r2SCAN+rVV10 gives Sn3AsSe6 (P2_1/m) a hull distance of 72 meV atom⁻¹, a cohesive energy of 3.29 eV atom⁻¹, a DOS(E_F) of 0.32 per eV per atom, a bare electronic specific heat coefficient γ of 7.5 mJ/(mol K²), a crystallographic density D_x of 5.79 g/cm3 and a heat of formation with spin-orbit effects included of -0.322 eV atom⁻¹. DFT-r2SCAN gives Ta6Ni16Si7 G phase a vibrational entropy at 50 K of 44 J/(mol K), a vibrational entropy at 100 K of 194 J/(mol K), a vibrational entropy at 200 K of 516 J/(mol K), a vibrational entropy at 298 K of 757 J/(mol K), a vibrational entropy at 600 K of 1232 J/(mol K) and a vibrational entropy at 1000 K of 1595 J/(mol K). DFT-r2SCAN predicts that Mg3NiSi3 (C2/m) has a hull distance of 59 meV atom⁻¹, a cohesive energy of 3.62 eV atom⁻¹, a DOS(E_F) of 0.29 per eV per atom, a bare electronic specific heat coefficient γ of 4.83 mJ/(mol K²) and a crystallographic density D_x of 3.09 g/cm3. In experiments on NiSe2 (Pa-3), the Sommerfeld coefficient is 8.49 mJ/(mol K²) (by heat capacity). PBEsol+DMFT gives nickel diselenide (NiSe2) (P-3m1) an electronic specific heat coefficient of 3.399 mJ/(mol K²). PBEsol+DMFT gives NiI3 (R-3) an electronic specific heat coefficient of 24.760 mJ/(mol K²). DFT-r2SCAN gives TaFeB3 (Cmcm) a hull distance of 37 meV atom⁻¹, a cohesive energy of 6.77 eV atom⁻¹, a DOS(E_F) of 0.29 per eV per atom, a bare electronic specific heat coefficient γ of 3.40 mJ/(mol K²), a crystallographic density D_x of 10.22 g/cm3 and a heat of formation with spin-orbit effects included of -0.523 eV atom⁻¹. PBEsol+DMFT predicts that IrNi6Cu (Fmmm) has an electronic specific heat coefficient of 65.792 mJ/(mol K²). DFT-r2SCAN predicts that TaNb3Ga2 (Cmmm) has a hull distance of 95 meV atom⁻¹, a cohesive energy of 5.77 eV atom⁻¹, a DOS(E_F) of 0.52 per eV per atom, a bare electronic specific heat coefficient γ of 7.38 mJ/(mol K²), a crystallographic density D_x of 9.81 g/cm3 and a heat of formation with spin-orbit effects included of -0.282 eV atom⁻¹.